With r2SCAN+rVV10, we obtain for Lu2SnTe4 [Fd-3m] a density of 6.41 g cm⁻³, an energy above the lowest-energy combination of other phases of 106 meV atom⁻¹ and an atomization energy per atom of 4.32 eV atom⁻¹.

With DFT-LDA, we obtain for CaCu5-type YCu5 [P6/mmm] a volume of 14 Å³/atom. Experiment gives it a volume of 14.81 Å³/atom (diffraction).

With r²SCAN, we obtain for NbZrTi2N4 [P4/mmm] (at the lattice parameters of HfZrTi2N4) a density of states within about 0.2 eV of the Fermi energy of 0.405 states/eV per atom.

Calculations on CsNbCl6 [Fm-3m] with GGA-PBE yield a density of 1.76 g cm⁻³, an energy above the lowest-energy combination of other phases of 37 meV atom⁻¹ and an atomization energy per atom of 3.57 eV atom⁻¹.

Calculations on TiZr2N3 [I4/mmm] with GGA-PBEsol yield a B0 of 267 GPa.

With r²SCAN, we obtain for PdCuZn2 [Fm-3m] a magnetic moment of 0.0 μB/atom.

Calculations on Ru3Rh [P-6m2] with r²SCAN yield a minimum optical phonon frequency ω_min at the Γ point (imaginary modes negative) of 126.2 cm⁻¹.

Calculations on GeSSe [P3m1] with PBE+D3(BJ) yield a B0 of 39 GPa.

With GGA-PBEsol, we obtain for hcp Hf [P63/mmc] a density of states within about 0.2 eV of the Fermi energy of 0.791 states/eV per atom, a mean Fermi speed of 3.567 10⁵ m/s, a polycrystalline shear modulus in the Voigt-Reuss-Hill approximation of 55.93 GPa, an E_Hill of 144.3 GPa, an elastic stiffness coefficient c11 of 189.0 GPa and an elastic stiffness coefficient c12 of 76.70 GPa. Experimentally, it has a shear modulus of 56 GPa (293 K), a Young's modulus of 138 GPa (hexagonal, 298 K), a C11 of 181.1 GPa (single crystal, 300 K) and a C12 of 77.2 GPa (α, hcp, single crystal, 298 K, adiabatic).

With PET-OMAD-S (machine-learned potential), we obtain for fergusonite LaNbO4 a B0 of 117 GPa. Experiment gives it a bulk modulus of 111 GPa.

With r²SCAN, we obtain for SrZn2 [Imma] a magnetic moment of 0.0 μB/atom.

Calculations on Li9Fe5O14 [P-1] (double counting: following, kelvin: 600) with PBEsol+DMFT at 600 K yield a magnetic-ion share of the DOS at whichever edge of that gap has the smaller share of 18 %.

With r²SCAN, we obtain for CdMnCr4S8 [F-43m] an E_form of -1.1 eV atom⁻¹.

Calculations on diamond (C) doped with boron to 10^19.65 cm⁻³ at a growth temperature of 1700 °C with HSE (25% exact exchange, 33% in cubic BN) yield an acceptor ionization energy of 0.318 eV.

With HSE, we obtain for RbAlGe2O6 [C2/m] a calculated band gap Eg of 5.9 eV.

Calculations on Th2Tc3Ga [Cmcm] with r²SCAN yield an ω_log (r2SCAN) of 11.7 meV, a clean-limit London penetration depth (r2SCAN) of 87 nm, a ξ_clean of 30 nm, a spread of SC gap Δ(k) over the FS, r2SCAN of 34 % and a λep⟨(ħω)²⟩ with the r²SCAN functional of 179 meV².

Calculations on HfCu2Ga5 [I4/mmm] with r²SCAN yield a G of 41 GPa and a modulus of elasticity in tension of 111 GPa.

Calculations on Ge4TeSe3 [P3m1] with r2SCAN+D4 yield a density of 5.41 g cm⁻³ and an energy above the lowest-energy combination of other phases of 9 meV atom⁻¹.

Calculations on CeThN2Te [I4mm] (temperature: 300) with Boltzmann equation in PET-OMat, on a structure that the potential relaxed and DFT didn't yield a wave-like tunneling fraction of κL at 300 K from the Boltzmann transport equation with a machine learning potential of 1 %, a four-phonon scattering fraction for heat-carrying phonons at 300 K (BTE, MLIP) of 9 % and a MLIP-BTE mean free path Λ50 at 50% thermal conductivity accumulation at 300 K of 25.4 nm.

Calculations on Lu [P63/mmc] (at 2 GPa) with GGA-PBE yield a minimum optical phonon frequency ω_min at the Γ point (imaginary modes negative) of 71.62 cm⁻¹.

Calculations on ZnC2 [P-3m1] with r2SCAN+rVV10 yield a density of 4.34 g cm⁻³, an atomization energy per atom of 5.64 eV atom⁻¹ and a total DOS at the Fermi energy of 0.09 per eV per atom.

With GGA-PBE, we obtain for Pt3Se2I2 [R3m] an E_form of -0.1 eV atom⁻¹.

Calculations on tetragonal TlSe with GGA-PBE yield an E_form of -0.3 eV atom⁻¹. In the lab, TlSe (I4/mcm) shows a formation enthalpy of -61.3 kJ/mol, or -0.318 eV/atom (298 K).

With PBE+D3(BJ), we obtain for Bi2TeI [R-3m] a unit cell dimension a of 4.394 Å, a lattice parameter c of 52.55 Å, a density of 7.626 g cm⁻³, an average nearest-neighbor distance of 3.107 Å, a minimum first-shell distance around Bi of 3.042 Å and a maximum distance from Bi to its first-shell neighbors of 3.278 Å. Experimentally, it has a = 4.38 Å (XRD).

With GGA-PBEsol, we obtain for wurtzite ZnO [P63mc] (-0.8% biaxial strain in the (0001) plane) a relative change in the (0001) interplanar spacing of 0.820 %.

With r2SCAN+rVV10, we obtain for La3SbAs2 [P4/nmm] a magnetic moment of 0.0 μB/atom.

With r2SCAN+rVV10, we obtain for Mo2OsB2 [Pnnm] a density of 12.15 g cm⁻³, an energy above the lowest-energy combination of other phases of 53 meV atom⁻¹, an atomization energy per atom of 7.02 eV atom⁻¹ and a total DOS at the Fermi energy of 0.56 per eV per atom.

With r2SCAN+rVV10, we obtain for Ta2NbCN2 [Pm] (+2.25% uniaxial strain along [010]) a density of states within about 0.2 eV of the Fermi energy of 0.215 states/eV per atom.

With r2SCAN+rVV10, we obtain for Ti4CH3 [R-3m] a magnetic moment of 0.0 μB/atom.

Calculations on BaAg6As2 [P4/mmm] with r²SCAN yield a density of 8.21 g cm⁻³, an energy above the lowest-energy combination of other phases of 25 meV atom⁻¹, an atomization energy per atom of 3.08 eV atom⁻¹ and a total DOS at the Fermi energy of 0.27 per eV per atom.

Calculations on LiAlO2 [P2/m] with r²SCAN yield a B0 of 175 GPa.

With DD-r2SCANH with spin-orbit coupling, we obtain for BaCu2SnS4 [P3121] a bandgap difference (lowest direct − fundamental, DD-r2SCANH) of 0.01 eV.